DFT results

## monoclinic ZnCa5O6 (space group C2/m)
r2SCAN meta-GGA results
entropy of lattice vibrations at 50 K: 17 J/(mol K)
entropy of lattice vibrations at 100 K: 62 J/(mol K)
entropy of lattice vibrations at 200 K: 174 J/(mol K)
entropy of lattice vibrations at 298 K: 266 J/(mol K)
entropy of lattice vibrations at 600 K: 457 J/(mol K)
entropy of lattice vibrations at 1000 K: 605 J/(mol K)

## monazite PrPO4
r2SCAN meta-GGA results
heat capacity at 50 K and constant volume: 16.2 J/(mol K)
heat capacity at 100 K and constant volume: 44.4 J/(mol K)
heat capacity at 200 K and constant volume: 79.2 J/(mol K)
heat capacity at 298 K and constant volume: 100.2 J/(mol K)
heat capacity at 600 K and constant volume: 130.2 J/(mol K)
heat capacity at 1000 K and constant volume: 141.6 J/(mol K)
lab value: heat capacity 106 J/(mol K) (298 K, low-temperature calorimetry)

## tetragonal Mn9Zn3O16 (space group P-4m2)
r2SCAN+U results
heat capacity at 50 K and constant volume: 59 J/(mol K)
heat capacity at 100 K and constant volume: 196 J/(mol K)
heat capacity at 200 K and constant volume: 414 J/(mol K)
heat capacity at 298 K and constant volume: 532 J/(mol K)
heat capacity at 600 K and constant volume: 650 J/(mol K)
heat capacity at 1000 K and constant volume: 680 J/(mol K)

## tetragonal Al2Cu3Mg (space group P4/mmm)
r2SCAN meta-GGA results
energy above the ground-state hull: 65 meV atom⁻¹
cohesive energy per atom: 3.61 eV atom⁻¹
DOS at the Fermi level: 0.23 per eV per atom
bare Sommerfeld coefficient: 3.24 mJ/(mol K²)
calculated density: 5.47 g/cm^3